Simulation summary

| Formula | Symmetry | System | Functional | Remark | Result | expt. |
|---|---|---|---|---|---|---|
| Ba₄Ag₃Zn | Pmm2, No. 25 | - | DFT (r2SCAN) | - | resistivity times mean free path along worst axis 44.4 ×10⁻¹⁶ Ω m² | - |
| Ca4Cu5P6 | Cmcm | - | DFT (r2SCAN) | - | states at the Fermi level per eV per atom of its element (Ca 3d) 0.19; states at the Fermi level per eV per atom of its element (Cu 3d) 0.29; states at the Fermi level per eV per atom of its element (P 3p) 0.54 | - |
| Ba₂Mg₆AgAl | R-3m, No. 166 | - | DFT (r2SCAN) | - | interband ε2 (0.5 eV) 45; interband ε2 (0.75 eV) 50; interband ε2 (1 eV) 39; interband ε2 (1.25 eV) 36; interband ε2 (1.5 eV) 27; interband ε2 (2 eV) 21 | - |
| CuF₃ | P6₃22, No. 182 | -3% (10-10) biaxial strain, out-of-plane dimension fixed | MS2 | - | computed band gap 0.00 eV | - |
| CuScZrS4 | Imma | - | r²SCAN + spin-orbit coupling | The undoped crystal's own electrons and holes change the coefficient by 10 μV/K or more up to 10¹⁹ per cm³ at 300 K, up to 10²⁰ at 600 K and up to 10²⁰ at 900 K, and the second set's often at heavier doping and lower temperature too. Those values, of which some even have their sign reversed, hang on the gap, and on giving electrons and holes the same relaxation time. r2SCAN usually makes a gap too narrow. HSE06 gives these bands a gap of 0.74 eV | undoped Seebeck coefficient (a, 300 K) 23 μV/K; undoped Seebeck coefficient (a, 600 K) 14 μV/K; undoped Seebeck coefficient (a, 900 K) -7 μV/K; undoped Seebeck coefficient (b, 300 K) -126 μV/K; undoped Seebeck coefficient (b, 600 K) -59 μV/K; undoped Seebeck coefficient (b, 900 K) -43 μV/K | - |
| Mg₂Mn₂S₃Te | R3m, No. 160 | - | DFT (r2SCAN) | - | net moment 1.25 μB per atom | - |
| Rb₂NaGaI₄ | P2/m, No. 10 | - | r²SCAN+rVV10 | - | mean Bader charge (Rb) 0.81 e; mean Bader charge (Na) 0.88 e; mean Bader charge (Ga) 0.57 e; mean Bader charge (I) -0.77 e | - |
| La₂Co₃ | Cmce, No. 64 | XPS La 3d signal, reference: fcc lanthanum, in space group 225 | DFT (r2SCAN) | - | initial state part of the shift -0.57 eV | - |
| pyrite-type CdSe₂ | - | - | r²SCAN+rVV10 | - | lattice thermal conductivity along a at 300 K by the Boltzmann equation in r2SCAN 1.71 W/(m K); lattice thermal conductivity along b at 300 K by the Boltzmann equation in r2SCAN 1.71 W/(m K); lattice thermal conductivity along c at 300 K by the Boltzmann equation in r2SCAN 1.71 W/(m K); free path beyond which half of the heat is carried at 300 K by the Boltzmann equation in r2SCAN 25.3 nm; mean lattice thermal conductivity with one isotope of each element at 300 K by the Boltzmann equation in r2SCAN 1.71 W/(m K); share of the heat-carrying phonons' scattering that is by four-phonon collisions at 300 K by the Boltzmann equation in r2SCAN 11.1 % | - |
| antiperovskite Co₃InN | - | - | DFT-PBEsol | - | density of states within about 0.2 eV of the Fermi level 0.651 states/eV per atom; spin polarisation near the Fermi level -30.30 %; largest spin moment on one atom 0.844 μB | - |
| AgInTe₂ | P-4m2, No. 115 | - | r²SCAN+rVV10 | - | energy of formation -0.32 eV per atom | AgInTe2 (I-42d): formation enthalpy -115 kJ/mol (at 298 K, by electromotive force measurements) |
| Gd₂Mo₃O₁₂ | C2/c, No. 15 | at T = 300 K | DFT (r2SCAN) | - | cubic forces at classical thermal displacements percent of harmonic 14; four phonon percent of heat carrying phonons scattering 19; tunnelling percent of conductivity 53 | - |